{"formula": "SrRu2S4O2", "sg": "C2", "case": "+2% biaxial strain in the (001) plane", "xc": "PBEsol+DMFT", "electronic heat capacity coefficient γ [mJ/(mol K²)]": 6.966}
{"formula": "Co-Ni compound CoNi", "sg": "Pm-3m", "xc": "PBEsol+DMFT", "electronic heat capacity coefficient γ [mJ/(mol K²)]": 62.22}
{"formula": "scandium niobium phosphide ScNbP2", "sg": "R-3m", "case": "on the lattice of ScZrP2", "xc": "PBEsol+DMFT", "electronic heat capacity coefficient γ [mJ/(mol K²)]": 4.724}
{"formula": "CoPt3", "sg": "Pm-3m", "case": "+2% biaxial strain in the (110) plane", "xc": "PBEsol+DMFT", "electronic heat capacity coefficient γ [mJ/(mol K²)]": 80.64}
{"formula": "manganese boride Mn3B4", "sg": "Immm", "case": "at 4 GPa", "xc": "PBEsol+DMFT", "electronic heat capacity coefficient γ [mJ/(mol K²)]": 97.79}
{"formula": "V-W compound V3W5", "sg": "Im-3m", "case": "-2.4% uniaxial strain along [111]", "xc": "PBEsol+DMFT", "electronic heat capacity coefficient γ [mJ/(mol K²)]": 10.640}
{"formula": "titanium niobium boride TiNb2B2", "sg": "P4/mbm", "xc": "PBEsol+DMFT", "electronic heat capacity coefficient γ [mJ/(mol K²)]": 9.045}
{"formula": "HfTiPd4Al2", "sg": "P-6m2", "xc": "PBEsol+DMFT", "electronic heat capacity coefficient γ [mJ/(mol K²)]": 18.432}
{"formula": "Pd-Co compound PdCo6", "sg": "C2/m", "xc": "PBEsol+DMFT", "electronic heat capacity coefficient γ [mJ/(mol K²)]": 138.74}
{"formula": "Ti6PtAl", "sg": "Pm-3", "xc": "PBEsol+DMFT", "electronic heat capacity coefficient γ [mJ/(mol K²)]": 36.720}
{"formula": "Ti2W2CN", "sg": "I-4m2", "case": "(100) surface, 6.3 Å film", "xc": "PBEsol+DMFT", "electronic heat capacity coefficient γ [mJ/(mol K²)]": 11.394}
{"formula": "Ag-Rh compound Ag2Rh5", "sg": "I4/mmm", "xc": "PBEsol+DMFT", "electronic heat capacity coefficient γ [mJ/(mol K²)]": 24.115}
{"formula": "Nb2W4C3N3", "sg": "P3m1", "xc": "PBEsol+DMFT", "electronic heat capacity coefficient γ [mJ/(mol K²)]": 7.63}
{"formula": "Nb-V-W compound NbVW2", "sg": "Cmmm", "xc": "PBEsol+DMFT", "electronic heat capacity coefficient γ [mJ/(mol K²)]": 7.948}
{"formula": "titanium tantalum carbide TiTa4C4", "sg": "I4/m", "xc": "PBEsol+DMFT", "remark": "doubtful: differences from other cells or methods may come from unequal k-meshes, smearings or other settings", "electronic heat capacity coefficient γ [mJ/(mol K²)]": 12.321}
{"formula": "C54 TiSi2", "xc": "PBEsol+DMFT", "electronic heat capacity coefficient γ [mJ/(mol K²)]": 2.907, "lab value": "Sommerfeld coefficient = 3.36 mJ/(mol K²) (from 1.6 to 22 K, from the heat capacity, on a single crystal)"}
{"formula": "Ti-Mo-Ir-Co compound TiMoIr2Co4", "sg": "Amm2", "xc": "PBEsol+DMFT", "electronic heat capacity coefficient γ [mJ/(mol K²)]": 21.240}
{"formula": "Ir2Co8CuNi", "sg": "C2", "xc": "PBEsol+DMFT", "electronic heat capacity coefficient γ [mJ/(mol K²)]": 135.6}
{"formula": "manganese boride MnB4", "sg": "Pnnm", "case": "(0 1 0) facet, 10.7 Å film", "xc": "PBEsol+DMFT", "electronic heat capacity coefficient γ [mJ/(mol K²)]": 9.210}
{"formula": "Mn-Pd-Ni compound Mn4PdNi", "sg": "Amm2", "xc": "PBEsol+DMFT", "electronic heat capacity coefficient γ [mJ/(mol K²)]": 27.822}
{"formula": "CoNi3Se2S2", "sg": "Cmm2", "xc": "PBEsol+DMFT", "electronic heat capacity coefficient γ [mJ/(mol K²)]": 25.448}
{"formula": "Rb2NbVO2I8", "sg": "P-1", "xc": "PBEsol+DMFT", "electronic heat capacity coefficient γ [mJ/(mol K²)]": 38.16}
{"formula": "Nb2TaSiGe5", "sg": "C2", "case": "+1.2% biaxial strain in the (001) plane", "xc": "PBEsol+DMFT", "electronic heat capacity coefficient γ [mJ/(mol K²)]": 11.160}
{"formula": "Ni-Au-Zn compound NiAu2Zn2", "sg": "C2/m", "xc": "PBEsol+DMFT", "electronic heat capacity coefficient γ [mJ/(mol K²)]": 6.450}
{"formula": "Ta-Ni-Ag compound TaNi2Ag", "sg": "P4/mmm", "xc": "PBEsol+DMFT", "electronic heat capacity coefficient γ [mJ/(mol K²)]": 11.712}
{"formula": "Fe-Be compound FeBe3", "sg": "P4/mmm", "case": "+1.6% uniaxial strain along [110], other dimensions held", "xc": "PBEsol+DMFT", "remark": "not the ground state", "electronic heat capacity coefficient γ [mJ/(mol K²)]": 22.968}
{"formula": "BaNiPF", "sg": "P4/nmm", "case": "+0.8% biaxial strain in the (001) plane", "xc": "PBEsol+DMFT", "electronic heat capacity coefficient γ [mJ/(mol K²)]": 3.500}
{"formula": "TiMoN2", "sg": "P4/mmm", "xc": "PBEsol+DMFT", "electronic heat capacity coefficient γ [mJ/(mol K²)]": 6.792}
{"formula": "alpha-V3S", "xc": "PBEsol+DMFT", "electronic heat capacity coefficient γ [mJ/(mol K²)]": 10.876}
{"formula": "hexagonal NbB2", "xc": "PBEsol+DMFT", "electronic heat capacity coefficient γ [mJ/(mol K²)]": 2.613, "lab value": "Sommerfeld coefficient = 2.361 mJ/(mol K²)"}
{"formula": "iron aluminum silicide Fe6AlSi", "sg": "P-6m2", "xc": "PBEsol+DMFT", "electronic heat capacity coefficient γ [mJ/(mol K²)]": 160.16}
{"formula": "Zr-Os-Co compound Zr2OsCo", "sg": "R-3m", "case": "+1.5% biaxial strain in the (110) plane", "xc": "PBEsol+DMFT", "remark": "not the ground state", "electronic heat capacity coefficient γ [mJ/(mol K²)]": 19.152}